Measurements on unstrained GeTe (R3m) find a longitudinal speed of sound of 3.3 km/s (polycrystal, resonant ultrasound spectroscopy) and a transverse speed of sound of 1.8 km/s (polycrystal, resonant ultrasound spectroscopy). Measurements on unstrained GeTe (trigonal, distorted NaCl, R3m) find a Debye temperature of 205 K (calorimetric, 3-D Debye fit to heat capacity, 50 K to room temperature). Calculations on alpha-GeTe (R3m, #160) ([1-100] axis strained uniaxially by -1%) with PBEsol yield a longitudinal wave speed cL in a polycrystal of 3.753 km/s, a vt (polycrystal) of 2.303 km/s and a Debye temperature from elastic wave velocities of 255.1 K. With PBEsol, we obtain for half-Heusler HfPtGe (F-43m) (+0.8% uniaxial strain along [001]) a longitudinal wave speed cL in a polycrystal of 4.395 km/s, a vt (polycrystal) of 2.248 km/s and a Debye temperature from elastic wave velocities of 280.6 K. With PET-OMAD-S (machine-learned potential), we obtain for luzonite-type AlGa3As4 a longitudinal wave speed cL in a polycrystal of 4.827 km/s, a vt (polycrystal) of 2.756 km/s and a Debye temperature from elastic wave velocities of 321.6 K. With SevenNet-0 (machine-learned potential), we obtain for AgCuAl (F-43m, #216) a longitudinal wave speed cL in a polycrystal of 4.203 km/s, a vt (polycrystal) of 1.369 km/s and a Debye temperature from elastic wave velocities of 178.8 K.